When SnSb2Te4 [R-3m] is calculated with r2SCAN+rVV10, the theoretical min. direct gap is 0.34 eV and the theoretical Eg (with SOC) is 0.00 eV. We ran HSE on ReCs3Cl2F6 [C2/m] and found that its theoretical min. direct gap is 2.00 eV. When C16H16BLiO20 [I-4] is calculated with HSE, the theoretical min. direct gap is 5.46 eV and the theoretical Eg (with SOC) is 5.46 eV. When WVLaKO6 [R-3] is calculated with HSE, the theoretical min. direct gap is 1.14 eV, the density is 6.77 g/cm^3 and the decomposition energy (negative if stable) is 66 meV per atom. We ran HSE on NiV2O10P2 [P2_1/c] and found that its theoretical min. direct gap is 3.40 eV. When NaAg2Bi3S6 [C2/m] is calculated with HSE, the theoretical min. direct gap is 1.94 eV, the theoretical Eg (with SOC) is 0.88 eV and the theoretical minimum direct band gap with spin-orbit coupling is 1.50 eV. When CoP3O9 [P-1] is calculated with r2SCAN+U, the theoretical min. direct gap is 1.47 eV. When V3Pb4AgO12 [P-3] is calculated with HSE, the theoretical min. direct gap is 4.04 eV, the density is 6.41 g/cm^3 and the decomposition energy (negative if stable) is -16 meV per atom. We ran r²SCAN on K2ZnCr2O8·2H2O [C2/c] and found that its theoretical min. direct gap is 3.05 eV. When LiAc2HS3 [Immm] is calculated with r²SCAN, the theoretical min. direct gap is 2.48 eV and the theoretical Eg (with SOC) is 1.58 eV. When ZnCdHg2S4 [I-4] is calculated with HSE06+D3, the theoretical min. direct gap is 1.51 eV, the theoretical Eg (with SOC) is 1.50 eV, the density is 6.32 g/cm^3 and the decomposition energy (negative if stable) is 10 meV per atom. When C3H6Br2Cu2N6 [P2_1/m] is calculated with HSE, the theoretical min. direct gap is 4.07 eV and the theoretical Eg (with SOC) is 4.06 eV. We ran r2SCAN+rVV10 on Ba5Sb3H [I4/mcm] and found that its theoretical min. direct gap is 1.17 eV and its theoretical Eg (with SOC) is 0.82 eV. We ran HSE on PuYCaO6 [P-31c] and found that its theoretical min. direct gap is 3.21 eV. When NpUAc2N6 [Fm-3m] is calculated with HSE, the theoretical min. direct gap is 1.66 eV. We ran r2SCAN+rVV10 on orthorhombic PbSrO3 [Pnma] and found that its theoretical min. direct gap is 1.03 eV. Measurements on it find a band gap of 1.76 eV (optical).